Formula & Symmetry & lab value & Method & 300 K volume [Å³ per atom] & Theoretical density at a temperature of 300 K [g cm⁻³] & Bulk modulus K_0 in the static approximation [GPa] & Bulk modulus (0 K) [GPa] & Bulk modulus (300 K) [GPa] & Heat capacity at constant pressure (T = 300 K) [J/(mol K)] \\
\hline
ordered W₀.₇₅Mo₀.₂₅S₂ & P6̄m2, #187 & - & r²SCAN+rVV10 & 18.25 & 6.85 & 41 & 40 & 38 & 63.3 \\
Mg₂VO₄ & I4₁/amd, #141 & Mg2VO4 (spinel, Fd-3m): density 3.66 g/cm³ (X-ray density) & r²SCAN+U & 10.44 & 3.72 & 169 & 164 & 162 & 129.5 \\
Cu₄SiP₈ & I4₁/a, #88 & - & r²SCAN & 16.49 & 4.11 & 96 & 93 & 89 & 282 \\
fersmite (CaNb₂O₆) & - & volume 12.41 Å³/atom (diffraction), density 4.7 g/cm³ (orthorhombic, single crystal, directly measured, not X-ray, direct density measurement), heat capacity 171.8 J/(mol K) (298.15 K) & r²SCAN & 12.72 & 4.67 & 100 & 97 & 95 & 171.9 \\
pyrochlore Y₂Ru₂O₇ & - & - & r²SCAN & 12.00 & 6.19 & 208 & 203 & 200 & 217 \\
Sr₃ScRhO₆ & R3̄c, #167 & - & r²SCAN & 13.76 & 5.56 & 124 & 120 & 117 & 228 \\
Ga₇BN₈ & Cm, #8 & - & r²SCAN & 10.69 & 5.93 & 209 & 203 & 202 & 272 \\
2H-MoTe₂ & P6₃/mmc, #194 & volume 24.96 Å³/atom (diffraction), density 7.7 g/cm³, bulk modulus 39.4 GPa (by x-ray diffraction under pressure, on a powder) & r²SCAN+rVV10 & 25.89 & 7.51 & 33 & 33 & 31 & 71.1 \\